First-principles data

With r²SCAN+U, we obtain for BaMn2F6 (barium manganese fluoride) [P-31m, #162] a shear modulus μ of 18.4 GPa, an E of 50.1 GPa, a transverse contraction ratio of 0.36, a ρ_calc of 3.99 g cm⁻³, a K of 57.9 GPa and a Ranganathan–Ostoja-Starzewski anisotropy index of 1.6.

Calculations on RbPuF4 (rubidium plutonium fluoride) [Pnma, #62] with r²SCAN+U yield a mean Bader charge on rubidium atoms of 0.90 e, a mean Bader charge on plutonium atoms of 2.35 e and a mean Bader charge on fluorine atoms of -0.81 e.

With DFT (r2SCAN), we obtain for Y2NiSi3 (yttrium nickel silicide) [Fmmm, #69] a 4d-projected electron count per Y site in the occupied bands of 2.2, a centre of gravity of the occupied Y 4d states with respect to the Fermi energy of -2.58 eV, a 3d-projected electron count per Ni site in the occupied bands of 8.9, a centre of gravity of the occupied Ni 3d states with respect to the Fermi energy of -2.17 eV, a 3p-projected electron count per Si site in the occupied bands of 3.0 and a centre of gravity of the occupied Si 3p states with respect to the Fermi energy of -3.48 eV.

Calculations on PbPtPuO6 (lead platinum plutonium oxide) [P-31c, #163] with DFT (r2SCAN) yield a net magnetic moment μ of 0.00 Bohr magnetons per atom.

With DFT (r2SCAN), we obtain for Ta3Cr8Si8 (tantalum chromium silicide) [Pnma, #62] a DOS at EF with SOC of 0.54 per eV per atom and an E_coh with spin-orbit coupling of 4.96 eV per atom.

Calculations on nitrogen incorporated on the oxygen sublattice (N_O) in Ca6K2Si4O15 [P2/c, #13] (2e (0, 0.26, 0.25)) with r²SCAN with HSE06 band edges yield a (0/-) charge transition level above the VBM of 2.24 eV and a (0/-) charge transition level below the CBM of 4.42 eV.

With DFT (r2SCAN), we obtain for Cs4SrHgF8 (cesium strontium mercury fluoride) [P4/mbm, #127] a ΔEf of -2.92 eV per atom.

Calculations on Ti3Mn3Sb2O16 [P1, #1] with r²SCAN+U yield a Curie point temperature of 28 K, a molecular-field ordering temperature of 73 K, a ΘCW of 57 K, a magnon energy bandwidth of 21 meV, a magnon stiffness constant D of 18 meV Å² and an exchange stiffness A of 0.29 pJ/m.

With DFT (LDA), we obtain for intermetallic ZrTa3Sn2 [Fmm2, #42] (remark: doubtful: it includes the strain energy of another functional's geometry) a ΔEf of 0.10 eV per atom.

With r²SCAN+U, we obtain for FePdPt2O6 (iron palladium platinum oxide) [Cmmm, #65] a m*h,∥c of 0.51 m0, a hole effective mass along the b axis of 12 m0 and an effective mass of holes in the a direction of 19 m0.

With DFT (r2SCAN), we obtain for Mg2MnReN4 (magnesium manganese rhenium nitride) [I-42m, #121] a ΔEf of -0.63 eV per atom.

Calculations on SrF2 (strontium difluoride) [P-62m, #189] (temperature: 300 K) with DFT (r2SCAN) yield a phonon thermal conductivity of 2.0 W/(m·K), a lattice contribution to thermal conductivity in the isotopically pure limit of 2.0 W/(m·K), a lattice thermal conductivity at a grain size of 100 nm of 1.7 W/(m·K), a lattice thermal diffusivity of 0.76 mm²/s, a constant-volume heat capacity of 2.58 MJ/(m³ K) and a heat-capacity-weighted anharmonic phonon linewidth as a percentage of frequency of 5.3. Experimentally, SrF2 (Fm-3m) has a thermal conductivity of 9.035 W/(m K) (300 K).

With DFT (r2SCAN), we obtain for NbPt5Cu [P4/mmm] a worst-axis resistivity scaling figure of merit ρ0 × λ of 14.3 ×10⁻¹⁶ Ω m².

Calculations on Ga2AsP(112) [zincblende (110)]/CuInS2(110), coincidence cell 2 with hybrid DFT (HSE06) (remark: not checked against measurements) yield a valence-band offset (Ga2AsP minus CuInS2) of 0.30 eV and a conduction-band offset (Ga2AsP minus CuInS2) of 0.88 eV.

Calculations on Fm-3m Ir(110) on Ia-3 Sc2O3(110) with r²SCAN+rVV10 yield a shortest interfacial contact distance of 2.11 angstrom and an interface dipole potential of 1.54 eV.

Calculations on Fr2WOCl5 [I4mm] with hybrid DFT (HSE06) yield a density of electronic states g(E) within roughly 0.4 eV on either side of the Fermi level of 0.291 states/eV per atom.